[r²SCAN] orthorhombic BaTi₂O₅ (#62): electron Fröhlich coupling constant = 3.93, electron polaron binding energy = 286 meV, e⁻ polaron eff. mass = 6.0 mₑ, mean polar LO phonon energy = 71 meV
[r2SCAN+rVV10] NaHg4SbTe3 (P-43m): formation enthalpy = -0.2 eV/atom
[r²SCAN] trigonal BaGaPO (#156): volume = 22 Å^3/atom
[r2SCAN+rVV10 with HSE06 band edges] tetragonal Hg₄BeSe₅ (#82), Beᵢ center (remark: further charges may be stable): (2+/+) thermodynamic transition level above the valence band edge = 0.61 eV, (2+/+) thermodynamic transition level below the conduction band edge = 0.01 eV, (+/0) thermodynamic transition level above the valence band edge = 0.62 eV, (+/0) thermodynamic transition level below the conduction band edge = 0.00 eV
[PBEsol] Ni2AgAl3 (P3m1), neutral Al vacancy (site 2 of 3), 24-atom cell, from the pure elements: E_form = 1.9 eV
[r2SCAN+U] hexagonal BaPb₂Co₃Ge₃O₁₂ (#173): mass density = 5.94 g/cm^3
[GW (G0W0@r2SCAN)] rhombohedral SrNiF₆ (#166): computed energy band gap = 4.9 eV
[r²SCAN] orthorhombic Y₂ZnAl₃ (#69): volume = 21 Å^3/atom
[r²SCAN] orthorhombic NbFeSi₂ (#55): shear modulus = 125 GPa, tensile modulus = 303 GPa
[r2SCAN + spin-orbit coupling] monoclinic Y₂Ag₂TeSe₃ (#8): intrinsic Seebeck coefficient at 600 K with DOS scattering = 128 μV/K, intrinsic Seebeck coefficient at 900 K with DOS scattering = 91 μV/K
[r²SCAN] tetragonal Ti₅MoIn₂ (#139): slope of ln(magnetic moment) vs. ln(volume) = 1.15, bulk modulus B = 123 GPa
[r²SCAN] monoclinic Hf₂Pd₂Zn₃ (#12): ε2 at 3 eV excluding the intraband (Drude) term = 9.8, ε2 at 5 eV excluding the intraband (Drude) term = 8.9
[r²SCAN] monoclinic BaGeO₂(OH)₂ (#9): me* (3° from c*) = 0.43 mₑ, effective electron mass in the b direction = 0.44 mₑ, electron mass 3° off the a-axis = 0.48 mₑ
[HSE06] trigonal Sr₃Ta₂VO₉ (#164): computed energy band gap = 1.5 eV
[PBEsol] orthorhombic Ge₆SSe₃Te₂ (#25): volume = 23 Å^3/atom
[B3PW91] trigonal LaMnSbO₆ (#149), -2% (101̄0) biaxial strain: magnetic moment = 0.3 μ_B/atom
[r2SCAN+rVV10] cubic VN(100) on top of cubic CaS(100) (remark: this method failed a lab check: work of separation): work of separation per unit area = 0.574 J/m2
[r²SCAN] hexagonal Mo₄GaSnC₂ (#187): nearest-neighbour Mo–C distance = 2.11 Å, nearest-neighbour Mo–Ga distance = 2.73 Å, nearest-neighbour Mo–Sn distance = 2.93 Å
[HSE06+D3] tetragonal ThOS (#129): computed energy band gap = 1.9 eV; vs measured: optical gap 2.22 eV (at an unstated temperature, by optical absorption, on a single crystal)
[r²SCAN] AlTiN (P3m1): mass density = 4.01 g/cm^3, energy relative to the most stable decomposition products = 105 meV per atom, cohesive energy Ec = 5.66 eV/atom, density of states at the Fermi energy = 0.29 per eV per atom
[PBEsol] rhombohedral Mg₂PbHg₄Se₇ (#160): volume = 29 Å^3/atom
[r²SCAN] trigonal Li₁₄P₂O₃N₆ (#147): K0 = 89 GPa
[r2SCAN-L] cubic Nb₃WO₈ (#221), +1.6% [111] uniaxial strain: computed energy band gap = 0.0 eV
[r²SCAN] Zr3P (P42/n): average Bader charge of Zr = 0.69 e, average Bader charge of P = -2.08 e
[r²SCAN] C15 PrPt₂: formation enthalpy = -1.1 eV/atom
[r2SCAN+U] CsCoCl3·2H2O (Pcca): hole mass along the a-axis = 2.7 mₑ, c-axis hole mass mh,c = 14 mₑ, mh* along b = 21 mₑ
[r2SCAN+U] rhombohedral CsZn₂PuBr₈ (#148): magnetic moment = 0.4 μ_B/atom
[r²SCAN] KLaP2S6 (P21/c), at 300 K: median phonon group velocity (heat-carrying modes, minimum-κ direction) = 0.86 km/s, κ-weighted median phonon lifetime for transport along the least conductive direction = 10 ps
[r2SCAN+U] monoclinic GaTi₃O₆ (#12): energy relative to the most stable decomposition products = 37 meV per atom, density of states at the Fermi energy = 0.07 per eV per atom
[HSE06] BaCu2S2 (Pnma), Ba 3d5/2 core level: VBM-referenced binding energy (BE) = 775.32 eV
[r2SCAN with HSE06 band edges] HgGa4P4Se (R3m), F on Se's site: zero-phonon energy for hole capture at a centre of charge 0 = 1.03 eV, Franck–Condon relaxation energy on hole trapping by the 0 charge state = 0.65 eV, avg. phonon energy (h⁺ capture at q = 0) = 14 meV, lower-bound Huang-Rhys factor for capture of a hole by the defect with charge 0 = 46.1, classical barrier height Eb for nonradiative h⁺ capture at q = 0 = 0.05 eV
[r²SCAN] monoclinic Ta₄In (#12): elastic stiffness constant C46 = 26.8 GPa